crystal; symmetry; system; theory; remark; result; measured
LaPdGe2Si; I4mm; (100) surface, 8.9 Å film; DFT (PBEsol); -; work function Φ 3.80 eV; -
ScNbNi6; Pmm2; -; DFT (r2SCAN); -; "absorption cross section per unit volume of a small sphere in water from 400 to 700 nm 11 μm²/μm³; absorption cross section per unit volume of a small sphere in water from 700 to 1350 nm 3.7 μm²/μm³"; -
amorphous Ge34Te66; -; -; r²SCAN+rVV10; a learned potential made the glass; mass density 5.46 g/cm3; -
C3 Cd2; C2/m; -; DFT (r2SCAN); -; calculated energy band gap 0.42 eV; -
YMgCu4; F-43m; dilute S solute; DFT (r2SCAN); it replaces Mg; "solution energy at the solubility limit 2.86 eV; solute relaxation volume 2.4 Å³ per solute atom"; -
cubic zirconium(IV) nitride; -; Cr_Zr; r²SCAN with HSE06 band edges; -; "(0/+) defect level above the top of the valence band 0.33 eV; (0/+) defect level below the bottom of the conduction band 1.23 eV; (−/0) defect level above the top of the valence band 0.56 eV; (−/0) defect level below the bottom of the conduction band 1.00 eV"; -
Mo3Ge/SiGe (110) Schottky contact; -; -; DFT (r2SCAN); -; interfacial energy γ 1.29 J m⁻²; -
HfGeTe4; P21/m; -; rev-vdW-DF2; -; "ρ 6.42 g/cm3; energy relative to competing phases 27 meV atom⁻¹"; HfGeTe4 (orthorhombic, Cmc21): density 7.35 g/cm³ (113 K, X-ray density)
Ba3 O9 Os1 Tm2; P-3m1; -; DFT (r2SCAN); -; E_f -2.97 eV atom⁻¹; -
tetragonal beta-bismuth oxide; -; N_O, Wyck. 4d, x/a = 0, y/b = 0.5, z/c = 0.4; r²SCAN with HSE06 band edges; -; "number of singly occupied orbitals in the +2 charge state 1; number of singly occupied orbitals in the +1 charge state 0.00; number of singly occupied orbitals in the -1 charge state 0.00"; -
Ni2IrPt; R-3m; (0001) surface; DFT (r2SCAN); -; γ_surf 1.02 J m⁻²; -
Al3 B4 Er1 O12; R32; Va_B^{0} (site 1 of 2), simulation box of 40 atoms; hybrid DFT (HSE06); -; "net spin magnetic moment per cell 9 μB; highest spin moment of any atom 2.976 μB"; -
Li2Mg2Si4O11; P-1; -; DFT (r2SCAN); -; bulk modulus K 82 GPa; -
In2 Pt5 S6; P2_1/c; -; DFT (r2SCAN); -; E_f -0.51 eV atom⁻¹; -
Ca3 N4 U1; P2/c; -; DFT (r2SCAN); -; "electron effective mass m_e* at 14° to [101] 3.9 m0; electron effective mass m_e* at 14° to [10−1] 4.3 m0; electron effective mass along the b axis 4.6 m0"; -
Fm-3m RbBr(110) on Immm RbO(011), fit 2; -; -; r²SCAN+rVV10 with HSE06 band edges; -; "VBM of the film relative to the substrate -3.24 eV; CBM of the film relative to the substrate -1.38 eV"; -
Ba6 Co5 O15; P1; -; r²SCAN+U; -; "elastic stiffness constant C11 164 GPa; elastic stiffness constant C12 79.9 GPa; elastic stiffness constant C13 81.6 GPa; elastic stiffness constant C22 161 GPa; elastic stiffness constant C23 79.6 GPa; elastic stiffness constant C33 166 GPa"; -
rock-salt ytterbium monoselenide; Fm-3m; -; PBE+D3; -; E_f -2.01 eV atom⁻¹; formation enthalpy -443.9 kJ/mol (298 K)
amorphous As50Ge20Te30; -; -; r²SCAN+rVV10; a learned potential made the glass; mass density 5.18 g/cm3; -
Ba3 Ge2 Sn4; P3m1; (11-20) facet; DFT (r2SCAN); -; work function Φ 3.54 eV; -
K1 S2 Yb1; P6_3/mmc; -; MS2; -; volume per atom 24.7 Å^3/atom; K1 S2 Yb1 (R-3m): volume 24.70 Å³/atom (301 K, diffraction)
RhSbSe; Pca21; -; DFT (r2SCAN); -; "EFG V_zz (Rh) -4.02 ×10²¹ V/m²; (V_xx − V_yy)/V_zz at the Rh site 0.06; EFG V_zz (Sb) 34.9 ×10²¹ V/m²; (V_xx − V_yy)/V_zz at the Sb site 0.04; magnitude of the Sb quadrupole coupling constant 458 MHz; highest pure quadrupole resonance frequency of antimony 137 MHz"; -
selenium; Pm-3m; -; DFT (r2SCAN); -; volume per atom 22.2 Å^3/atom; Se (P21/c): volume 29.25 Å³/atom (150 K, diffraction)
Bi1 O9 V3; C222_1; -; DFT (r2SCAN); -; "per-atom electron population of the occupied Bi(6s) states 1.8; DOS-weighted average of E − E_VBM over occupied Bi 6s states -7.54 eV; per-atom electron population of the occupied Bi(6p) states 1.1; DOS-weighted average of E − E_VBM over occupied Bi 6p states -3.70 eV; per-atom electron population of the occupied V(3d) states 2.9; DOS-weighted average of E − E_VBM over occupied V 3d states -3.23 eV"; -
Br2 I1 Mn1 Rb1; P2_1/m; -; r²SCAN+U+rVV10; -; "nearest-neighbour bond length d(Mn–Br) 2.47 Å; nearest-neighbour bond length d(Mn–I) 2.69 Å; nearest-neighbour bond length d(Rb–Br) 3.45 Å"; -
Sr5IrAu; C2/c; -; DFT (r2SCAN); -; DOS(E_F) (with SOC) 0.54 per eV per atom; -
Ag1 Ca1 Pd4; F-43m; -; DFT (r2SCAN); -; bulk modulus K 120 GPa; -
Ti4Mn3Cu; Pmmm; -; DFT (r2SCAN); -; "Ti 3d projected DOS at the Fermi level (states/eV per Ti atom) 0.91; Mn 3d projected DOS at the Fermi level (states/eV per Mn atom) 0.84; Cu 3d projected DOS at the Fermi level (states/eV per Cu atom) 0.18"; -
As1 Br4 Ra4; C2/m; -; r²SCAN+rVV10; -; "Ra 6d projected DOS at the Fermi level (states/eV per Ra atom) 0.76; As 4s projected DOS at the Fermi level (states/eV per As atom) 0.024; As 4p projected DOS at the Fermi level (states/eV per As atom) 0.039; Br 4p projected DOS at the Fermi level (states/eV per Br atom) 0.030"; -
O8 P2 Rb1 Tc1; C2/m; -; DFT (r2SCAN); -; volume per atom 14.9 Å^3/atom; -
Au2 Ho2 Sn1; P4_2/mnm; (001) facet, top layer Au, then Sn and, on the other side, top layer 2 Ho, then Au; DFT (r2SCAN); -; "averaged surface energy E_surf 1.38 J m⁻²; directionally averaged mean tensile surface stress f 0.6 N/m"; -
Li3 Nb4 O12; P1; -; DFT (r2SCAN); -; "elastic stiffness constant C44 51.1 GPa; elastic stiffness constant C55 63.1 GPa; elastic stiffness constant C66 69.5 GPa; elastic stiffness constant C14 1.3 GPa; elastic stiffness constant C15 -1.1 GPa; elastic stiffness constant C16 -10.4 GPa"; -